{"formula": "ScMoF6", "sg": "No. 225", "xc": "DFT-HSE06", "computed band gap Eg [eV]": 3.93}
{"formula": "B2 YZn", "sg": "Pm-3m", "case": "+1.5% uniaxial strain along [001]", "xc": "DFT-r2SCAN", "mean atomic volume [Å³ per atom]": 22.8, "experiment": "unstrained YZn (Pm-3m): volume = 22.56 Å³/atom (diffraction)"}
{"formula": "ordered Mg0.5Hg0.5P2", "sg": "No. 7", "xc": "r2SCAN+rVV10", "crystal density [g/cm³]": 4.23, "E_coh per atom [eV/atom]": 3.02}
{"formula": "A15 Ti3Hg", "sg": "Pm-3n", "xc": "RPBE", "mean atomic volume [Å³ per atom]": 18.1, "experiment": "volume = 17.44 Å³/atom (diffraction)"}
{"formula": "B2 CoBe", "xc": "DFT-r2SCAN", "mean atomic volume [Å³ per atom]": 8.5, "experiment": "volume = 8.85 Å³/atom (diffraction)"}
{"formula": "GaBAsSb", "sg": "No. 160", "case": "+1.6% (0001) biaxial strain", "xc": "DFT-PBEsol", "mean atomic volume [Å³ per atom]": 20.8}
{"formula": "Ba4Ac2GeTe5", "sg": "No. 164", "xc": "HSE06 with spin-orbit coupling", "HSE06+SOC band gap [eV]": 0.57, "HSE06 spin splitting at the valence band maximum [meV]": 0.000, "HSE06 valence-band-edge Rashba constant [eV Å]": 0.00, "CBM spin splitting (HSE06) [meV]": 0.000, "Rashba spin-orbit coupling parameter at the bottom of the conduction band in HSE06 [eV Å]": 0.00, "valley splitting at the valence band maximum (HSE06) [meV]": 0.000}
{"formula": "BiSBr", "sg": "No. 156", "xc": "r2SCAN+rVV10", "mean atomic volume [Å³ per atom]": 29.8, "experiment": "BiSBr (Pnma): volume = 26.00 Å³/atom (diffraction)"}
{"formula": "VWSi4", "sg": "No. 65", "xc": "DFT-r2SCAN", "E_f [eV/atom]": -0.36}
{"formula": "ScMo3B4", "sg": "No. 25", "xc": "DFT-r2SCAN", "formation energy ΔEcp relative to the most competing phases [meV/atom]": 28, "density of states at the Fermi energy [per eV per atom]": 0.25}
{"formula": "AlBP2", "sg": "P-4m2", "case": "at 15 GPa", "xc": "DFT-r2SCAN", "conduction-band effective mass [m0]": 0.43}
{"formula": "NaCrAs", "sg": "No. 129", "xc": "r2SCAN+rVV10", "site magnetic moment (max.) [Bohr magnetons]": 3.08, "magnetisation μ0M [T]": 0.00, "absolute spin polarisation at the Fermi level [%]": 0.0, "lowest energy among non-FM spin configurations, referenced to FM [meV per magnetic atom]": -148}
{"formula": "InYAl2N4", "sg": "No. 8", "xc": "AM05", "conduction-band effective mass [m0]": 0.23}
{"formula": "MgIrGa", "sg": "No. 43", "xc": "DFT-r2SCAN", "net magnetization [Bohr magnetons per atom]": 0.00}
{"formula": "Rb2O", "sg": "No. 164", "xc": "rev-vdW-DF2", "crystal density [g/cm³]": 3.46, "formation energy ΔEcp relative to the most competing phases [meV/atom]": 36, "experiment": "Rb2O (Fm-3m): density = 4 g/cm³"}
{"formula": "NbW2MoSe8", "sg": "No. 25", "case": "neutral Mo interstitial (Mo_i), 24 atoms per supercell, pure elements as reference", "xc": "DFT-PBE", "remark": "doubtful: it includes the strain energy of another functional's geometry", "formation energy [eV]": 2.12}
{"formula": "OsAsTe", "sg": "No. 216", "xc": "DFT-r2SCAN", "crystal density [g/cm³]": 9.97, "formation energy ΔEcp relative to the most competing phases [meV/atom]": 153, "E_coh per atom [eV/atom]": 4.54, "experiment": "OsAsTe (arsenopyrite type, P21/c): density = 10.99 g/cm³ (298 K, X-ray density)"}
{"formula": "Fr2MnTeO6", "sg": "P-6m2", "xc": "r2SCAN+U", "E_f [eV/atom]": -1.61}
{"formula": "V3Mn6AlSi2", "sg": "No. 71", "xc": "DFT-r2SCAN", "E_f [eV/atom]": -0.36}
{"formula": "ZnTe", "xc": "DFT-PBEsol", "remark": "without LO-TO splitting", "highest optical phonon frequency at Γ [cm^-1]": 182, "experiment": "highest zone-centre phonon = 177 cm⁻¹ (zinc blende, single crystal, 300 K, off-resonance Raman)"}
{"formula": "NaTaN2", "sg": "No. 166", "xc": "SCAN", "conduction-band effective mass [m0]": 0.61}
{"formula": "ordered Hg0.5Zn0.5Te", "sg": "No. 160", "case": "(0001) biaxial strain, ε∥ = +2.4%, ε⊥ = 0", "xc": "PET-MAD-S 1.6 (machine-learned potential)", "lowest q = 0 optical phonon frequency ν_opt (minus sign if imaginary) [cm^-1]": 30.23}
{"formula": "MgO", "sg": "Fm-3m", "xc": "DFT-r2SCAN", "mean atomic volume [Å³ per atom]": 9.3, "experiment": "volume = 9.34 Å³/atom (diffraction)"}
{"formula": "NaLiBa2F6", "sg": "Fm-3m", "xc": "r2SCAN0", "computed smallest direct band-gap energy Eg,dir [eV]": 9.73, "crystal density [g/cm³]": 5.20, "formation energy ΔEcp relative to the most competing phases [meV/atom]": 44}